Calculated properties

Crystal & Space group & Case & measured & Functional & Remark & Result \\
\hline
tetragonal Hf-Zn compound Hf$_2$Zn & I4/mmm & - & - & HSE & doubtful: it includes the strain energy of another functional's geometry & formation energy -0.18 eV/atom \\
rhombohedral gallium aluminum oxide (GaAlO$_2$) & R$\bar{3}$m & +1.2% uniaxial strain along [1-100] & - & HSE & - & lowest optical phonon at the zone centre (negative if imaginary) 117.3 cm⁻¹ \\
triclinic Rb$_2$H$_7$P$_3$O$_9$ & P$\bar{1}$ & electron carriers & - & r2SCAN + spin-orbit coupling & - & Seebeck coefficient at 900 K (doping 1e+18 per cm³) -704 μV/K; Seebeck coefficient at 900 K (doping 1e+19 per cm³) -506 μV/K; Seebeck coefficient at 900 K (doping 1e+20 per cm³) -308 μV/K; Seebeck coefficient at 900 K (doping 1e+21 per cm³) -110 μV/K \\
LiTbS2 & R-3m & - & - & r²SCAN & 4f moments left out & magnetic moment 0.00 μB/atom \\
LuN(100) [Fm$\bar{3}$m]/Sr$_3$GeO(010) [Pnma] & - & - & - & r2SCAN+rVV10 with HSE06 band edges & - & valence offset (film less substrate) -0.767 eV; conduction offset (film less substrate) -0.361 eV \\
Sr5Si3 on AlGaAs2(001) & - & - & - & r2SCAN with HSE06 band edges & this method failed its lab check & electron barrier 1.00 eV; hole barrier 0.74 eV \\
orthorhombic gallium aluminum phosphide (Ga$_2$AlP$_3$) & Pmma & - & - & r²SCAN & - & formation energy -0.46 eV/atom \\
B2 TiNi & - & - & - & r²SCAN & - & density of states within about 0.2 eV of the Fermi level 1.277 states/eV per atom; mean Fermi velocity 3.561 10⁵ m/s \\
orthorhombic SrSbS$_3$ & Pnma & - & - & r²SCAN & - & mean Bader basin volume (Sr) 18.4 Å³; mean Bader basin volume (Sb) 18.0 Å³; mean Bader basin volume (S) 26.8 Å³ \\
tetragonal lanthanum ruthenium arsenide (LaRu$_2$As$_2$) & I4/mmm & - & band gap = 0 eV (a metal, no gap) & r²SCAN & - & theoretical band gap 0.00 eV \\
trigonal Al$_3$PSb$_2$ & P3m1 & at 4.5 GPa & - & HSE & - & theoretical smallest direct gap 1.149 eV \\
orthorhombic Ru-Ni compound Ru$_5$Ni$_3$ & Cmmm & - & - & SevenNet-0 (machine-learned potential) & without LO-TO splitting & highest zone-center phonon 243 cm-1 \\